Computed values

V11Fe (No. 71); SevenNet-l3i5 (machine-learned potential); shear modulus (Hill average): 50.46 GPa; Young's modulus (Hill average): 137.3 GPa; Poisson's ratio (Hill average): 0.361; longitudinal speed of sound in a polycrystal: 5.998 km/s; transverse speed of sound in a polycrystal: 2.801 km/s; elastic Debye temperature: 396.7 K
Ti5Ge3 (P63/mcm); rev-vdW-DF2; formation energy: -0.71 eV per atom [experiment: formation enthalpy = -558 kJ/mol (by the third law with an estimated entropy, at 298 K, by Knudsen effusion mass spectrometry)]
Ni6BeSi (No. 123); DFT-r2SCAN; largest atomic moment: 0.37 μB; magnetisation: 0.27 T; size of the spin polarisation at Fermi level: 54 %; lead of parallel spins over the best other order: 27 meV per magnetic atom
Cs2ThIBr5 (No. 107); r2SCAN+rVV10 shifted to the HSE06 gap; onset of direct absorption at 1 per μm: 4.73 eV; calculated onset above band gap: 0.11 eV; onset of direct absorption at 10 per μm: 4.91 eV; direct absorption at 589 nm: 0.00 per μm; efficiency of an ideal solar cell 0.5 μm thick by direct absorption: 0.0 %
Rh6Ga5Al (No. 71); DFT-r2SCAN (remark: metallic, and in good metals electrons carry most of the heat); bulk over shear modulus: 2.79; longitudinal sound speed: 5.54 km/s; transverse sound speed: 2.73 km/s; mean sound speed: 3.06 km/s; Debye temperature: 384 K; minimum lattice thermal conductivity: 1.1 W/(m K)
BaAg2MnS4 (I222), +2.25% shear strain between [001] and [100]; DFT-PBEsol; net magnetic moment: 0.39 μB per atom
magnesium orthoborate (No. 58), vacancy on the Mg sublattice, 2a position (0, 0, 0), optimal growth conditions for forming this defect; r2SCAN with HSE06 band edges; formation energy with Fermi level at valence band top (charge +2): 3.08 eV; formation energy with Fermi level at valence band top (charge -1): 4.91 eV; formation energy with Fermi level at valence band top (charge -2): 7.83 eV
TaNiIrGa (No. 119); r2SCAN+SOC; orbital moments (spins along c, Ni): 0.044 μB; orbital moments (spins along a, Ta): -0.014 μB; orbital moments (spins along a, Ni): 0.036 μB
Sr3Pt4In2 (No. 12); DFT-r2SCAN; permittivity at 633 nm (ε1): -4.9; permittivity at 633 nm (ε2): 9.3
iron ditelluride (No. 205); r2SCAN+rVV10; largest atomic moment: 3.00 μB; magnetisation: 0.00 T; size of the spin polarisation at Fermi level: 0.00 %; lead of parallel spins over the best other order: -32 meV per magnetic atom
Y4Rh2Pd (No. 166); DFT-r2SCAN; field gradient Vzz (Rh): -1.23 ×10²¹ V/m²; field gradient's asymmetry (Rh): 0.00; field gradient Vzz (Pd): -0.69 ×10²¹ V/m²; field gradient's asymmetry (Pd): 0.00; quadrupole coupling size (Pd): 11.0 MHz; highest NQR line (Pd): 3.31 MHz
Ta2CoRu5 (No. 139), under 1.5 GPa; DFT-PBEsol; density of states within about 0.2 eV of the Fermi level: 1.084 states/eV per atom
KZnP (P63/mmc); PET-OMat-S (machine-learned potential); volume: 25.0 Å³ per atom [experiment: volume = 24.48 Å³/atom (diffraction)]
Bi6O8S (R-3); DFT-r2SCAN; elastic constant (C11): 57.7 GPa; elastic constant (C12): -6.6 GPa; elastic constant (C13): 3.0 GPa; elastic constant (C33): 47.8 GPa; elastic constant (C44): 15.6 GPa; elastic constant (C14): -3.2 GPa
Ag2CdGeS4(103) surface (No. 121), terminated by Ag over S, from the bulk band edges; DFT-r2SCAN; surface electron affinity: 4.79 eV
Y4Al2O (I4/mmm); DFT-r2SCAN; volume: 24.1 Å³ per atom
C16H10CrO6S (No. 11); r2SCAN+rVV10; formation energy: -0.27 eV per atom
pyrite-type platinum dioxide; optB88-vdW (remark: doubtful: the cell isn't fully relaxed); volume: 10.3 Å³ per atom
β-LiRhO2; DFT-HSE06; calculated band gap: 3.37 eV
K2Mn3F8 (No. 12); r2SCAN+U; nearest neighbours (Mn–F): 2.09 Å; nearest neighbours (K–F): 2.59 Å
InGaB2P3Sb (No. 8), lattice fixed to that of InGaB2As3Sb; DFT-r2SCAN; lowest optical phonon at the zone centre (negative if imaginary): 56.05 cm⁻¹
CsSH (I4/m); r2SCAN+rVV10; hole mass (in the ab plane): 2.9 m_e; hole mass (along c): 0.78 m_e
YPd2Pt3 (No. 191); DFT-r2SCAN; width of hyperbolic range: 0.00 eV; mean interband ε2 from 800 to 2500 nm: 41
MoW2O8 (No. 38), substitutional N on the O site (site 2 of 6), doped with 12.5% nitrogen; r2SCAN+rVV10; density of states within about 0.4 eV of the Fermi level: 0.128 states/eV per atom